1. VWSiC$_{3}$ [Cm]: r2SCAN volume 12 Å³/atom
2. TaV5C4 [C2/m]: r2SCAN volume 11 Å³/atom
3. cinnabar-type HgO: LDA volume 14 Å³/atom [observed: HgO (Imm2): volume 16.13 Å³/atom (diffraction)]
4. double perovskite Ca$_{3}$WO$_{6}$: PBEsol volume 13 Å³/atom [observed: volume 12.91 Å³/atom (diffraction)]
5. BeCd3SeTe3 [P3m1]: r2SCAN volume 30 Å³/atom
6. CaBeO$_{2}$ [I$\bar{4}$2d]: r2SCAN volume 10 Å³/atom
7. CoB$_{2}$O$_{4}$ [C2/c], spins parallel: LDA volume 7 Å³/atom
8. Pt$_{2}$InGa$_{3}$ [Pn$\bar{3}$m]: N12 volume 18 Å³/atom
9. BaIrP [P2$_{1}$3]: r2SCAN volume 23 Å³/atom
10. Mg$_{3}$RhIr$_{2}$Ga$_{3}$ [P$\bar{6}$2m]: r2SCAN volume 15 Å³/atom
11. AgGaTe$_{2}$ [I$\bar{4}$2d]: PBEsol volume 30 Å³/atom [observed: volume 29.51 Å³/atom (diffraction)]
12. InGaO$_{3}$ II: LDA volume 11 Å³/atom [observed: volume 11.42 Å³/atom (diffraction)]
13. Ca$_{3}$Ta$_{2}$O$_{3}$Te$_{4}$ [P6$_{3}$]: SevenNet-l3i5 (machine-learned potential) volume 24 Å³/atom
14. Hf6TlGaN [F-43m]: r2SCAN volume 19 Å³/atom
15. TiNiCuAl [F$\bar{4}$3m], at 12 GPa: SCAN volume 12 Å³/atom
16. CdGa$_{4}$P$_{4}$Se [Cm]: r2SCAN volume 22 Å³/atom
17. MgPt$_{3}$O$_{6}$ [C2/m]: HSE06 volume 12 Å³/atom
18. Tl$_{3}$Fe$_{2}$Cl$_{8}$ [P$\bar{1}$]: r²SCAN+U+rVV10 volume 28 Å³/atom
19. Cs$_{2}$Rb$_{4}$Be$_{2}$O$_{5}$ [C2/m]: r2SCAN volume 20 Å³/atom
20. TaNb3Co4 [I4mm]: SevenNet-l3i5 (machine-learned potential) (remark: doubtful: it relaxed to a cell whose proportions differ from the given one's by over 8%) volume 14 Å³/atom
21. Ce$_{4}$CO$_{3}$ [R$\bar{3}$m]: r2SCAN volume 16 Å³/atom
22. MoOCl$_{3}$ [P2$_{1}$/c]: r²SCAN+U+rVV10 volume 23 Å³/atom
23. Zr$_{2}$Br$_{3}$Cl$_{3}$ [Pm]: r²SCAN+rVV10 volume 29 Å³/atom
24. Li$_{2}$SiTe$_{3}$ [Imm2]: PBEsol volume 29 Å³/atom
25. Bi$_{3}$NiO$_{6}$ [P2$_{1}$/c]: r²SCAN+U+rVV10 volume 13 Å³/atom
26. FrYS$_{4}$ [P4/nbm]: r²SCAN+rVV10 volume 26 Å³/atom
27. In$_{2}$GaF$_{5}$ [I4mm]: r²SCAN+rVV10 volume 19 Å³/atom
28. Au$_{2}$AgGe [P4/mmm]: r2SCAN volume 18 Å³/atom
29. Pb$_{4}$FeSb$_{6}$S$_{14}$ [P2$_{1}$/c]: r²SCAN+rVV10 volume 24 Å³/atom [observed: volume 24.27 Å³/atom (296 K, diffraction)]
30. Cs$_{3}$Rb$_{2}$UO$_{6}$ [C2/m]: r2SCAN volume 22 Å³/atom
31. ScAlTe$_{3}$ [Imm2], 1 + 1 superlattice: r2SCAN volume 39 Å³/atom
32. Cu$_{2}$Zn$_{0.875}$Mg$_{0.125}$SiS$_{4}$ [Pmn2$_{1}$], disordered solid solution: r2SCAN volume 18 Å³/atom